First-principles data

DFT (r2SCAN) run on HfNa2O3 [C2/m] finished: E_f = -2.85 eV/atom
DFT (r2SCAN) run on CaF2-type CoSi2 finished: E_f = -0.40 eV/atom [lab value: formation enthalpy = -24.6 kcal/mol (298 K)]
DFT-LDA run on CrGeO3 [Pmma], spins ferromagnetic finished: E_f = -1.67 eV/atom
r2SCAN+rVV10 run on Ag2Ba2Se2Te [C2/m] finished: E_f = -1.30 eV/atom
DFT (r2SCAN) run on AcO4RbSi [P21/m] finished: E_f = -3.09 eV/atom
DFT (r2SCAN) run on NiYb [Pnma] finished: E_f = -0.26 eV/atom [lab value: formation enthalpy = -56 kJ/mol, or -0.2902 eV/atom (direct reaction calorimetry)]
PET-OMAD-S (machine-learned potential) run on CuGePZr [P4/nmm] finished: E_f = -0.79 eV/atom
LAK run on B3KO9Zn4 [P2/c] finished: E_f = -2.18 eV/atom
DFT (r2SCAN) run on BeCdSSe [P3m1] finished: E_f = -0.74 eV/atom
MS0 run on Ag2BaGaSe4 [I-42m] finished: E_f = -0.82 eV/atom
HSEsol run on rock-salt MgSe [Fm-3m] finished: E_f = -1.44 eV/atom [lab value: formation enthalpy = -272.3 kJ/mol (rocksalt, 298 K)]
r2SCAN+D4 run on C8H6N2O2Te4 [P-1] finished: E_f = 0.00 eV/atom
DFT (r2SCAN) run on CuNbRh2 [P4/mmm] finished: E_f = -0.42 eV/atom
DFT (r2SCAN) run on OSc2Y2 [P4/mmm] finished: E_f = -1.21 eV/atom
hybrid DFT (HSE06) run on O3PbZn [R32] finished: E_f = -1.01 eV/atom
r2SCAN+rVV10 run on AlBiGa2Se6 [C2/c] finished: E_f = -0.64 eV/atom
DFT (r2SCAN) run on As2MgO4 [P42/mbc] finished: E_f = -1.82 eV/atom
r2SCAN+rVV10 run on AuLaS [Cmcm] finished: E_f = -1.65 eV/atom
DFT (r2SCAN) run on Ni4Pd2Pt3 [C2/m] finished: E_f = -0.04 eV/atom
DFT (r2SCAN) run on Au3Ga2Y [Pnma] finished: E_f = -0.57 eV/atom
DFT (r2SCAN) run on As2CdRb4 [R-3m] finished: E_f = -0.54 eV/atom
DFT (r2SCAN) run on Be3LaP3 [Pnma] finished: E_f = -0.79 eV/atom
rSCAN run on Cs2PbZn2S4 [C2/m] (remark: doubtful: it includes the strain energy of another functional's geometry) finished: E_f = -1.05 eV/atom
vdW-DF3-opt2 run on AlCu2LaMg [I-4m2] finished: E_f = -0.27 eV/atom